formula	symmetry	system	method	remark	result	expt.
potassium terbium telluride KTbTe₄	P4/nbm	-	r2SCAN+rVV10	-	density of states effective mass for electrons 2.7 m_e; CB effective density of states at 300 K 1.1e+20 cm^-3; energy separation between the two lowest conduction bands 0.00 eV; effective mass of a hole (m*h) 0.38 m_e; DOS effective mass m*_DOS (holes) 0.81 m_e; effective DOS Nv (T = 300 K) 1.8e+19 cm^-3	-
iron rhodium (110) grown on magnesium aluminate (110)	-	-	r2SCAN+rVV10	this method failed a lab check: work of separation	work of interfacial separation 1.49 J/m2	-
melt-quenched amorphous Ti–O (33.3 at.% Ti and 66.7 at.% O)	-	Mg_Ti defect, mean over sites	r2SCAN meta-GGA	the same calculation in HSE06 failed its lab check; a learned potential made the glass	E(-1/0) - E_VBM 1.39 eV; E(-2/-1) - E_VBM 0.63 eV; E(-2/0) - E_VBM 1.01 eV	-
Li4ZnN2	R-3m	-	HSE06 hybrid DFT	-	calculated Eg (direct) 3.112 eV	-
BeSnSb2	I-42d	-	r2SCAN+rVV10	without LO-TO splitting	maximum zone-center phonon frequency (no LO-TO splitting) 491 cm-1	-
C₁₅H₁₄FNO₄	Pc	-	r2SCAN+rVV10	-	density of states effective mass for electrons 5.7 m_e; CB effective density of states at 300 K 3.4e+20 cm^-3; energy separation between the two lowest conduction bands 0.02 eV; effective mass of a hole (m*h) 11 m_e; DOS effective mass m*_DOS (holes) 9.3 m_e; effective DOS Nv (T = 300 K) 7.1e+20 cm^-3	-
Na3AuS2	R-3c	-	r2SCAN meta-GGA	-	electron polaron coupling constant α 2.36; electron polaron binding energy Ep 75 meV; hole–LO-phonon Fröhlich coupling αh 2.96; binding energy of the hole polaron 95 meV; m* (hole polaron) 2.6 m_e; average LO phonon energy 31 meV	-
NbVₓP₁₋ₓO₅ (x = 0.5)	Pnma	substitutionally disordered alloy	HSE06 hybrid DFT	-	calculated SOC-corrected band gap 3.63 eV; calculated smallest direct gap 3.65 eV; calculated bowing constant of the band gap -0.49 eV	-
Na₅Nd₄Ge₄O₁₆F	I-4	-	r2SCAN meta-GGA	-	Vzz(Ge) 3.68 ×10²¹ V/m²; electric field gradient asymmetry η at the germanium nucleus 0.25; magnitude of CQ(Ge) 17.5 MHz; maximum germanium nuclear quadrupole resonance (NQR) frequency 2.89 MHz; Vzz(F) -3.98 ×10²¹ V/m²; electric field gradient asymmetry η at the fluorine nucleus 0.00	-
Sc₂HfIr₂ intermetallic	P-3m1	(11-20) slab, 8.9 Å film	PET-OMAD-S (machine-learned potential)	-	γ_surf 1.74 J/m2	-
dysprosium molybdenum oxide Dy₂Mo₂O₇	I4₁/a	-	HSE06 hybrid DFT	4f levels left out	calculated smallest direct gap 1.41 eV	Dy2Mo2O7 (Fd-3m): band gap = 0.17 eV (single crystal, 10 K, optical conductivity)
Sc6CrBi2	P-62m	-	r2SCAN meta-GGA	-	local magnetic moment on Cr -3.12 μ_B	-
Li₂CdGeTe₄	I-42m	-	r2SCAN+rVV10	-	G 12 GPa; Young's modulus 31 GPa	-
Sr2CdUO6	P21/c	-	r2SCAN meta-GGA	-	square root of the per-axis mean-square displacement (MSD) of Sr at 298 K 0.092 Å; square root of the per-axis mean-square displacement (MSD) of Cd at 298 K 0.078 Å; square root of the per-axis mean-square displacement (MSD) of U at 298 K 0.064 Å; square root of the per-axis mean-square displacement (MSD) of O at 298 K 0.102 Å	-
Ca3Mn2W2O12	P1	-	r2SCAN+U	Some of its fitted couplings may be false, so none of these values can be relied on	TN 22 K; TMF 35 K; θCW -37 K	-
Mn7P4	P-6m2	-	r2SCAN meta-GGA	-	normalized volume derivative of the magnetic moment, (V/M)(dM/dV) 1.22; bulk modulus 122 GPa	-
Ti₃Au₃Zn₃Al₂Ga	P-1	P-1 order with 67% unlike pairs	HSE06 hybrid DFT	-	calculated energy gap 0.00 eV	-
Ta₂Nb₂Pt intermetallic	Cm	-	optB86b-vdW	-	D(E) averaged from about 0.2 eV below to about 0.2 eV above EF 0.813 states/eV per atom	-
TaWO6	Fm-3m	-	r2SCAN meta-GGA	-	L* 48; CIE a* 1; b* value -15; C* value in CIELAB color space 15	-
sodium gallium tin oxide NaGaSnO₄	I-4	-	DFT-LDA	-	calculated Eg (direct) 2.313 eV	-
VO2	Cc	-	r2SCAN+U	-	elastic constant C11 147 GPa; elastic constant C12 85.8 GPa; elastic constant C13 49.9 GPa; elastic constant C22 281 GPa; elastic constant C23 81.9 GPa; elastic constant C33 217 GPa	-
AuGa₂ intermetallic	Fm-3m	-	r2SCAN, harmonic	-	highest frequency in the r²SCAN phonon dispersion 182 cm-1; minimum r2SCAN phonon frequency at cell-doubling zone-boundary points (negative if imaginary) 28 cm-1; first phonon band gap edge ratio from r2SCAN (upper/lower, 1 when there is no gap) 1.08; 1D u_rms(Au) at 0 K (r2SCAN) 0.03708 Å; mean vibration frequency of gold atoms with the r²SCAN meta-GGA 89 cm-1; r²SCAN average force constant of gold 120 N/m	-
calcium gallium silicide Ca₃Ga₃Si₂	Cmcm	-	r2SCAN meta-GGA	-	Vzz(Si) -1.96 ×10²¹ V/m²; electric field gradient asymmetry η at the silicon nucleus 0.48	-
CeNi(BO₃)₂	R-3	-	r2SCAN+U	-	density of states effective mass for electrons 48 m_e; CB effective density of states at 300 K 8.4e+21 cm^-3; gap to the next-higher conduction band in the same spin channel 0.01 eV; effective mass of a hole (m*h) 5.3 m_e; DOS effective mass m*_DOS (holes) 7.0 m_e; effective DOS Nv (T = 300 K) 4.6e+20 cm^-3	-
La₈As₄PSe₃	R-3m	-	r2SCAN+rVV10	-	formation energy -2.05 eV atom⁻¹	-
MnNi₃ intermetallic	P6₃/mmc	-	MEAM (force field)	-	elastic modulus C44 65.92 GPa; Hill-averaged Poisson ratio 0.316; vL (polycrystal) 5.699 km/s; polycrystalline transverse sound velocity 2.955 km/s; Debye temperature from elastic constants 438.4 K	-
potassium lithium titanium oxide KLi₃TiO₄	P-1	-	r2SCAN meta-GGA	-	bulk modulus B 67 GPa	-
barium lead plutonium sulfide Ba₂PbPuS₅	Cmc2₁	-	r2SCAN+rVV10	-	number of electrons in occupied 5p states per Ba atom 6.0; mean energy of the filled barium 5p states measured from the Fermi level -12.88 eV; number of electrons in occupied 6s states per Pb atom 1.9; mean energy of the filled lead 6s states measured from the Fermi level -7.15 eV; number of electrons in occupied 6p states per Pb atom 1.7; number of electrons in occupied 6d states per Pu atom 2.3	-
Fm-3m VN(100) on Cmc21 Mg2PN3(100)	-	-	r2SCAN+rVV10	-	shortest interfacial contact distance 2.32 Å; interface dipole barrier 1.35 eV	-
calcium nickel silver phosphide Ca₂Ni₄AgP₃	P-4m2	-	PET-OMat-S (machine-learned potential)	-	Hill shear modulus 31.72 GPa; VRH-averaged elastic modulus E 86.93 GPa; elastic modulus C11 161.4 GPa; elastic modulus C12 63.83 GPa; elastic modulus C13 98.39 GPa; elastic modulus C33 172.8 GPa	-
ordered Na₀.₅Li₂.₅Sn₂	R3m	-	r2SCAN meta-GGA	-	electronic density of states N(EF) with SO coupling 0.24 per eV per atom	-
GaAl3BAs5	R3m	-2.25% biaxial strain in the (0001) plane	PET-OMat-S (machine-learned potential)	-	lowest zone-center optical phonon frequency (negative if imaginary) 47.88 cm-1	-